crystal & symmetry & theory & formation energy from the elements [eV atom⁻¹] & measured \\
\hline
Ga2CO & R3m & DFT (PBEsol) & -0.47 & - \\
Co3 Fe4 Ni1 & R$\bar{3}$m, #166 & DFT (r2SCAN) & -0.10 & - \\
H2 I1 Lu3 O3 & R3m, #160 & r²SCAN+D3 & -2.54 & - \\
Hf1 N3 Nb1 Ta1 & I4mm, #107 & DFT (r2SCAN) & -1.42 & - \\
Cl3 K2 Tl1 & Cmmm, #65 & PBE0 & -1.70 & - \\
KCr2F6 & P4/mmm & DFT (r2SCAN) & -2.99 & - \\
Ba1 Hf1 S6 Sb2 & R3, #146 & DFT (r2SCAN) & -1.13 & - \\
Al1 Br5 Cl1 Sc1 & P1, #1 & PET-OMat-S (machine-learned potential) & -1.52 & - \\
Al1 Ni1 Ru2 & F$\bar{4}$3m, #216 & DFT (PBEsol) & -0.08 & - \\
Hg1 Zr1 & P4/mmm, #123 & DFT (PBE) & -0.20 & - \\
Cl1 In1 La2 Se4 & Pmc2$_{1}$, #26 & r²SCAN+rVV10 & -1.86 & - \\
Ag1 Cs1 K1 Sb1 & Ama2, #40 & r²SCAN+rVV10 & -0.47 & - \\
Cl3 Eu1 Rb1 & Pm$\bar{3}$m, #221 & r²SCAN+rVV10 & -2.54 & - \\
Li1 Mo1 Se2 & P$\bar{1}$, #2 & DFT (r2SCAN) & -0.91 & - \\
F6 Fe1 He2 Si1 & I4/mmm, #139 & r²SCAN+U & -2.46 & - \\
indium oxyhydroxide & Pmn2$_{1}$, #31 & DFT (r2SCAN) & -1.57 & - \\
Be1 Cl4 Cs1 Li1 & Ama2, #40 & DFT (PBE) & -1.79 & - \\
Cl7 I1 Li8 & Fm$\bar{3}$m, #225 & DFT (PBEsol) & -1.79 & - \\
plutonium trifluoride & P6$_{3}$/mmc, #194 & DFT (r2SCAN) & -4.18 & PuF3 (P-3c1): formation enthalpy -371 kcal/mol (298 K) \\
Fe1 Y2 & I4/mcm, #140 & DFT (PBE) & 0.09 & - \\
wurtzite CdTe & P63mc & DFT (PBEsol) & -0.36 & CdTe (F-43m): formation enthalpy -103 kJ/mol (298 K) \\
Ca1 K2 Te4 Zn2 & C2/m, #12 & r²SCANh & -1.17 & - \\
Hg1 Mg1 O2 & P$\bar{4}$m2, #115 & DFT (PBEsol) & -1.42 & - \\
As2 K1 Ni2 & I4/mmm, #139 & r²SCAN+rVV10 & -0.43 & - \\
niobium oxytribromide & C2, #5 & r²SCAN+rVV10 & -1.57 & NbOBr3 (phase not stated): formation enthalpy -178.6 kcal/mol (298 K) \\
Ag4 S6 Se1 Te1 & Cm, #8 & DFT (r2SCAN) & -0.03 & - \\
fcc gallium & - & r²SCAN+rVV10 & 0.12 & - \\
Al1 Ga2 In3 N6 & P31m, #157 & PET-OMat-S (machine-learned potential) & -0.31 & - \\
C1 N2 Nb1 Ta2 & P3m1, #156 & DFT (PBE) & -0.85 & - \\
Bi2 Ca1 Se4 & R$\bar{3}$m, #166 & rev-vdW-DF2 & -0.86 & - \\
As1 Cd3 I3 & Pm, #6 & r²SCAN+rVV10 & -0.50 & - \\
La2 Sb1 & Pnnm, #58 & DFT (PBE) & -0.61 & La2 Sb1 (I4/mmm): formation enthalpy -293.8 kJ/mol (300 K, direct-reaction isoperibol calorimetry) \\